Computed values

monoclinic Fe2PdCl8 (#12) by r²SCAN+U+rVV10 => formation energy -0.86 eV/atom
CrSO4·H2O (C2/c) by DFT-PBE => formation energy -1.25 eV/atom
monoclinic Si2TeSe3 (#5) by DFT-r2SCAN => formation energy -0.40 eV/atom
tetragonal CsPd2H4 (#123) by DFT-r2SCAN => formation energy -0.08 eV/atom
tetragonal rubidium calcium trifluoride (#123) by DFT-HSE06 => formation energy -3.41 eV/atom
SnSiO4 (I-4) by DFT-PBEsol => formation energy -2.11 eV/atom
BeF2 (P4122) by DFT-r2SCAN => formation energy -3.49 eV/atom [lab value: BeF2 (phase not stated): formation enthalpy = -1027 kJ/mol (298 K)]
PON (Cc) by DFT-PBEsol => formation energy -1.22 eV/atom [lab value: PON (alloy, I-42d): formation enthalpy = -371.7 kJ/mol, or -1.284 eV/atom (298 K, high-temperature solution calorimetry in sodium molybdate melt)]
cubic K2LiAsF6 (#225) by DFT-r2SCAN => formation energy -2.71 eV/atom
cubic Mo3Ti (#223) by PET-OMat-S (machine-learned potential) => formation energy 0.01 eV/atom
trigonal zinc titanium nitride (#156) by HSE06+D3 => formation energy -0.99 eV/atom
Si2CNF (P3m1) by r²SCAN+rVV10 => formation energy -1.33 eV/atom
orthorhombic YRhSn2 (#63) by DFT-r2SCAN => formation energy -0.67 eV/atom
monoclinic La2MgZrO6 (#14) by DFT-PBE => formation energy -3.29 eV/atom
rhombohedral RhPdH3 (#160) by DFT-PBEsol => formation energy -0.11 eV/atom
hexagonal lead(II) selenide (#194) by r²SCAN+rVV10 => formation energy -0.64 eV/atom [lab value: PbSe (cubic, Fm-3m): formation enthalpy = -100 kJ/mol, or -0.5182 eV/atom (298 K)]
cubic NaLaRuH6 (#216) by DFT-PBE => formation energy -0.50 eV/atom
tetragonal Ac2AlTiO6 (#139) by r²SCAN+U => formation energy -3.62 eV/atom
cubic MgCo7 (#229) by DFT-r2SCAN => formation energy 0.06 eV/atom
monoclinic BaHfSiO5 (#15) by DFT-r2SCAN => formation energy -3.42 eV/atom
antiperovskite manganese copper nitride (#221) by DFT-PBE => formation energy -0.14 eV/atom
tetragonal CeNBr (#129) by DFT-r2SCAN => formation energy -1.97 eV/atom
orthorhombic Ti3Rh3As2Te (#44) by DFT-r2SCAN => formation energy -0.87 eV/atom
trigonal VMo2N3 (#156) by DFT-r2SCAN => formation energy -0.78 eV/atom
trigonal NbMoN (#156) by DFT-PBEsol => formation energy -0.58 eV/atom
WMoO6 (P21) by r²SCAN+rVV10 => formation energy -2.21 eV/atom
cubic Mn3Pd (#221) by DFT-PBE => formation energy 0.00 eV/atom
rhombohedral Ba4P2Te (#166) by r²SCAN+rVV10 => formation energy -1.46 eV/atom
PbThSe (Cmcm) by DFT-r2SCAN => formation energy -1.12 eV/atom
monoclinic CuAuI2 (#12) by r²SCAN+rVV10 => formation energy -0.06 eV/atom
SrAcAsTe (R3m) by DFT-r2SCAN => formation energy -1.86 eV/atom
orthorhombic WPtIn4 (#22) by r²SCAN+rVV10 => formation energy 0.11 eV/atom